First-principles data

Pm-3m HfRu(100) on Fd-3m LiZn(100); r2SCAN+rVV10; work of separation per unit area 3.23 J/m²; shortest interfacial contact distance 2.46 Å; work function difference (HfRu minus LiZn) 0.65 eV
TiW2C2 [Immm]; DFT (PBEsol); ΔHf -0.38 eV/atom
Bi3Se4 [R-3m], uniaxial strain ∥ [0001]: +2%; r2SCAN+D3(BJ); unit-cell edge length a 4.304 Å; c 38.52 Å; crystal density 7.602 g/cm^3; mean nearest-neighbor separation 2.902 Å; d_min(Se–first shell) 2.847 Å; longest center-to-vertex distance in the Se coordination polyhedron 3.179 Å; vs lab value: unstrained Bi3Se4 (R-3m): a = 4.22, c = 40.4 Å (diffraction)
Pb3O4 [P42/mbc]; r2SCAN meta-GGA; average partial charge on lead by Bader partitioning 1.57 e; average partial charge on oxygen by Bader partitioning -1.17 e
LiPuO2(PO4) [P-1]; r2SCAN+U; magnetic polarization J 0.20 T
Lu3Mg2MnS8 [R-3m]; r2SCAN meta-GGA; Mn quadrupolar asymmetry parameter ηQ 0.00; unsigned quadrupole coupling constant (QCC) of Mn 4.54 MHz; maximum manganese nuclear quadrupole resonance (NQR) frequency 1.36 MHz
MgInAlSe4 [I-4]; r2SCAN+D3(BJ); relative permittivity εr (electronic contribution, averaged over directions) 5.326; mean long-wavelength refractive index 2.308; extraordinary minus ordinary refractive index 0.038
Hf6N2O [P-31m], at p = 7.5 GPa; r2SCAN+rVV10; V/N 14.6 Å^3/atom